hcp Hf; r²SCAN; C$_{11}$ 192 GPa; C$_{12}$ 72.5 GPa; C$_{13}$ 65.5 GPa; C$_{33}$ 204 GPa; C$_{44}$ 61.0 GPa; vs experimental value: C11 = 188.1 GPa (hexagonal, single crystal, 298 K), C12 = 77.2 GPa (single crystal, 300 K), C13 = 66.1 GPa (single crystal, 300 K), C33 = 196.9 GPa (single crystal, 300 K), C44 = 55.7 GPa (hcp, 298 K)
Fe$_2$CuGe$_2$ (Pmma, orthorhombic); r²SCAN; C$_{11}$ 281 GPa; C$_{12}$ 47.3 GPa; C$_{13}$ 43.5 GPa; C$_{22}$ 227 GPa; C$_{23}$ 73.0 GPa; C$_{33}$ 234 GPa
SrSc$_2$Te$_4$ (Pnma, orthorhombic); r²SCAN+rVV10; C$_{44}$ 32.9 GPa; C$_{55}$ 21.4 GPa; C$_{66}$ 24.4 GPa
CsRb$_3$Ag$_2$Sb$_2$ (Pm, monoclinic); r²SCAN+rVV10; C$_{11}$ 27.9 GPa; C$_{12}$ 10.2 GPa; C$_{13}$ 18.6 GPa; C$_{22}$ 26.7 GPa; C$_{23}$ 14.9 GPa; C$_{33}$ 24.2 GPa
CoAl$_2$Si$_2$ (C2/m, monoclinic); r²SCAN; C$_{46}$ -17.4 GPa
CaFe$_4$(PO$_4$)$_4$ (P1, triclinic); r²SCAN+U; C$_{24}$ -11.4 GPa; C$_{25}$ -0.2 GPa; C$_{26}$ -1.2 GPa; C$_{34}$ -5.9 GPa; C$_{35}$ 7.4 GPa; C$_{36}$ -0.6 GPa
K$_3$PdH$_5$ (P4/mbm, tetragonal); r²SCAN; C$_{11}$ 30.2 GPa; C$_{12}$ 10.7 GPa; C$_{13}$ 12.2 GPa; C$_{33}$ 40.0 GPa; C$_{44}$ 8.2 GPa; C$_{66}$ 14.6 GPa
C$_{11}$H$_{14}$OS (P$\bar{1}$, triclinic); r²SCAN+rVV10; C$_{24}$ 3.3 GPa; C$_{25}$ 0.8 GPa; C$_{26}$ 0.5 GPa; C$_{34}$ 2.6 GPa; C$_{35}$ 0.6 GPa; C$_{36}$ -0.9 GPa
Sc$_3$Cu$_4$Ga$_2$ (C2/m, monoclinic); r²SCAN; C$_{46}$ -12.3 GPa
C$_{24}$H$_{30}$Cd$_2$N$_2$O$_{10}$ (P$\bar{1}$, triclinic); r²SCAN+rVV10; C$_{24}$ -4.0 GPa; C$_{25}$ -0.1 GPa; C$_{26}$ -2.6 GPa; C$_{34}$ -4.5 GPa; C$_{35}$ -6.3 GPa; C$_{36}$ 3.0 GPa
C6H8CdN10S2 (P21/c); r²SCAN+rVV10; C$_{46}$ -2.6 GPa
Cu$_5$AgP (P4/mmm, tetragonal); r²SCAN; C$_{11}$ 187 GPa; C$_{12}$ 94.1 GPa; C$_{13}$ 121 GPa; C$_{33}$ 173 GPa; C$_{44}$ 32.7 GPa; C$_{66}$ 36.5 GPa
Hf$_3$Mo (Immm, orthorhombic); r²SCAN; C$_{44}$ 55.8 GPa; C$_{55}$ 70.7 GPa; C$_{66}$ 57.6 GPa
Ba2ScAlSe5 (Cmc21); r²SCAN+rVV10; C$_{44}$ 17.0 GPa; C$_{55}$ 37.0 GPa; C$_{66}$ 28.9 GPa
C$_{18}$H$_{28}$N$_4$O$_8$ (P$\bar{1}$, triclinic); r²SCAN+rVV10; C$_{11}$ 21.9 GPa; C$_{12}$ 11.9 GPa; C$_{13}$ 10.5 GPa; C$_{22}$ 17.2 GPa; C$_{23}$ 7.1 GPa; C$_{33}$ 20.1 GPa
K$_2$WO$_3$S (C2/m, monoclinic); r²SCAN (remark: elastically unstable); C$_{44}$ 3.7 GPa; C$_{55}$ 16.1 GPa; C$_{66}$ 2.7 GPa; C$_{15}$ 0.6 GPa; C$_{25}$ 2.9 GPa; C$_{35}$ 9.2 GPa